Computed values

Calculations on Cd2B2O5 (P-1, #2) with r2SCANh yield a calculated energy gap of 4.1 eV.
With GW (G0W0 from HSE06), we obtain for AgSbO3 (Fd-3m) a calculated energy gap of 3.0 eV. As measured, it has a band gap of 2.3 eV (powder, spectroscopic ellipsometry).
Calculations on CsH4F5 (Fdd2) with DFT-HSE06 yield a calculated energy gap of 9.7 eV.
With DFT-PBE, we obtain for Li2PbTiO4 (I-4m2, #119) (P = 4 GPa) a calculated energy gap of 0.3 eV.
With DFT-HSE06, we obtain for NiPtP4 (P21/c, #14) a calculated energy gap of 0.3 eV.
Calculations on zinc-blende GaN (F-43m) with SCAN yield a calculated energy gap of 2.1 eV. Measurements on GaN (F-43m) find a band gap of 3.3 eV (zincblende, low temperature).
With GW (G0W0 from PBE), we obtain for BN (F-43m) (+3% biaxial strain in the (001) plane, other dimensions held) a calculated energy gap of 5.4 eV. In the lab, unstrained BN (cubic, F-43m) shows a band gap of 6.4 eV.
With DFT-r2SCAN, we obtain for Be9N (R-3m) a calculated energy gap of 0.0 eV.
With r2SCAN0, we obtain for zinc blende BeS (-1.5% uniaxial strain parallel to [111]) a calculated energy gap of 4.9 eV. In experiments on unstrained BeS (F-43m), the band gap is 5.5 eV.
With revPBE+D3(BJ), we obtain for ordered Sn0.5Ge0.25Si0.25 (Pmm2, #25) (ε_biax = +1.5% in the (100) plane, all other strains zero) a calculated energy gap of 0.0 eV.
Calculations on PdAg2Sn (Fm-3m) with LAK yield a calculated energy gap of 0.0 eV.
With DFT-HSE06, we obtain for NbCl2F2 (Immm, #71) a calculated energy gap of 2.9 eV.